Computed values

We ran HSEsol on Al₃P₂Sb [I4̄m2] and found that its theoretical smallest direct gap is 1.815 eV.
When ilmenite-type CdTiO₃ is calculated with r2SCAN, the theoretical smallest direct gap is 3.612 eV. In the lab, CdTiO3 (R-3) shows a band gap of 4.03 eV (film, 174.85 nm, UV-Vis transmission).